AgGaSiSe4 (I-4); DFT (r2SCAN); cell volume per atom 25.5 Å3/atom
NaScBr3 (P-1); r2SCAN+rVV10; cell volume per atom 26.7 Å3/atom
WMoS3Se (Cm); HSE06+D3(BJ); cell volume per atom 17.2 Å3/atom
Cs3InI4 (Cmmm); r2SCAN+rVV10; cell volume per atom 52.5 Å3/atom
MnB (I41/amd); DFT (r2SCAN); cell volume per atom 8.4 Å3/atom; vs observed: MnB (Pnma): volume = 8.59 Å³/atom (300 K, diffraction)
LiCa3La3Mg6Au8Te6 (P4/nmm); DFT (r2SCAN); cell volume per atom 24.6 Å3/atom
YAgTeSe (Cmm2); r2SCAN+rVV10; cell volume per atom 26.6 Å3/atom
Li3ScAs2 (P-3m1); PET-MAD-S 1.6 (machine-learned potential); cell volume per atom 15.9 Å3/atom